Simulation summary

Crystal; Symmetry; Case; experimental value; Theory; Result
La2Ni2O5; C2/c; -; -; HSE06; "computed lowest direct bandgap 3.47 eV; mass per unit volume 6.90 g/cm^3; energy above the lowest-energy combination of other phases 86 meV per atom"
NbPCl10; P-1; -; -; HSE06; "computed lowest direct bandgap 3.37 eV; computed electronic band gap E_g with SOC included 3.36 eV"
ordered Mg0.5Cd0.5S; P-4m2; -; -; GW (G₀W₀@r2SCAN); "computed lowest direct bandgap 3.52 eV; quasiparticle weight at the valence band maximum 0.78; Z(CBM) 0.82; computed electronic band gap E_g with SOC included 3.50 eV; computed direct band gap with SOC 3.50 eV"
CsMn4Cl9; I4_1/a; -; -; HSE06; computed lowest direct bandgap 5.30 eV
ZnAlSbTe; P3m1; -; -; HSE06; "computed lowest direct bandgap 1.49 eV; mass per unit volume 4.85 g/cm^3; energy above the lowest-energy combination of other phases 13 meV per atom"
Cs2KP; P63/mmc; -; -; r2SCAN+rVV10; computed lowest direct bandgap 0.67 eV
Cu2O(SeO3)-II; -; -; Cu2O(SeO3) (cubic chiral, P213): band gap = 2.5 eV (single crystal, 15 K, spectroscopic ellipsometry); HSE06; computed lowest direct bandgap 3.56 eV
Ba4SnI4; C2/m; -; -; HSE06; "computed lowest direct bandgap 0.65 eV; computed electronic band gap E_g with SOC included 0.56 eV; computed direct band gap with SOC 0.64 eV"
brucite Mg(OH)2; P-3m1; -; -; r2SCAN+D4; computed lowest direct bandgap 5.29 eV
Ti0.641Zr0.359S2; P-3m1; statistically disordered mixed crystal; -; HSE06; "computed lowest direct bandgap 1.56 eV; computed bandgap bowing coefficient b -0.27 eV"
CsCl2; I4/mmm; -; -; HSE06; "computed lowest direct bandgap 3.23 eV; computed electronic band gap E_g with SOC included 3.22 eV"
K2AgPaSe4; P2/m; -; -; HSE06; "computed lowest direct bandgap 1.64 eV; computed electronic band gap E_g with SOC included 1.37 eV; computed direct band gap with SOC 1.42 eV"